N12 gives Al1 N1 (Fm-3m) a cell volume per atom of 8.0 Å^3/atom. In experiments on Al1 N1 (P63mc), the volume is 10.43 Å³/atom (diffraction).
r²SCAN gives Ag1 Ba1 Pd1 Sr1 (Amm2) (-2% biaxial strain in the (001) plane) a calculated band-gap energy of 0.00 eV.
r2SCAN+rVV10 predicts that A15 V3Co has a cell volume per atom of 12.2 Å^3/atom.
r²SCAN gives Ag2 La4 N1 (C2/m) an elastic constant C46 of 0.2 GPa.